Measured properties

Experiment gives Th (α, fcc, Fm-3m, 4 atoms per cell) a unit cell volume of 130.5 Å³.

Experiment gives Pr (α, h.c.p. (c = 11.835 A), P63/mmc, 4 atoms per cell, 298 K) a unit cell volume of 138.2 Å³.

Experiments find that Na2CuC2O6 (P21/c, Z = 2, diffraction) has a unit cell volume of 255.4 Å³.

Experiment gives BaSi (Cmcm, Z = 4, diffraction) a unit cell volume of 247.8 Å³.

Experiments find that CuZn (β', B2, Pm-3m, 2 atoms per cell, phase below 450 °C) has a unit cell volume of 25.41 Å³.

Experiment gives YbNi2P2 (I4/mmm, Z = 2) a unit cell volume of 137 Å³.

Experiment gives Li7VN4 (P42/nmc, 24 atoms per cell, diffraction) a unit cell volume of 222.9 Å³.

Experiments find that Ba2BiSbO6 (C2/m, 20 atoms per cell, diffraction) has a unit cell volume of 310.7 Å³.

Experiment gives LaBr3 (P63/m, Z = 2) a unit cell volume of 248.8 Å³.

Experiments find that KYbP2O7 (P21/c, Z = 4, 298 K, diffraction) has a unit cell volume of 667.4 Å³.

Experiments find that CsNb2BiO7 (Pmc21, Z = 2, 295 K, powder XRD) has a unit cell volume of 338.9 Å³.

Experiment gives ZrTe (P-6m2, Z = 1, diffraction) a unit cell volume of 47.36 Å³.

Experiments find that NaTaO3 (Pnma, 20 atoms per cell, diffraction) has a unit cell volume of 234.8 Å³.

Experiment gives LaMnSbO (P4/nmm, Z = 2, quoted from Nientiedt et al. 1997) a unit cell volume of 172 Å³.

Experiment gives Rb2MnCl4 (I4/mmm, Z = 2, X-ray powder diffraction) a unit cell volume of 412.3 Å³.

Experiments find that ThIr5 (P6/mmm, Z = 1, diffraction) has a unit cell volume of 105.1 Å³.

Experiments find that ZnCr2O4 (I41/amd, 28 atoms per cell, 6.9 K, synchrotron X-ray powder diffraction) has a unit cell volume of 288.5 Å³.

Experiment gives GeH9C2NO (Pnma, 56 atoms per cell, 153 K, diffraction) a unit cell volume of 557.8 Å³.

Experiments find that ScCl3 (α-TiCl3 type, R-3, hexagonal axes, Z = 6, X-ray diffraction) has a unit cell volume of 626.8 Å³.

Experiments find that ThPb3 (L12, Pm-3m, Z = 1, X-ray powder diffraction) has a unit cell volume of 114.4 Å³.

Experiment gives EuRh2 (Fd-3m, 24 atoms per cell, diffraction) a unit cell volume of 425.6 Å³.

Experiment gives TeH2NF5 (P21, Z = 2, 160 K, diffraction) a unit cell volume of 228.4 Å³.

Experiment gives Tc2Al (MoSi2 type, I4/mmm, Z = 2) a unit cell volume of 83.98 Å³.

Experiments find that TlS (TlSe type, I4/mcm, 16 atoms per cell, polycrystal, X-ray diffraction) has a unit cell volume of 409.9 Å³.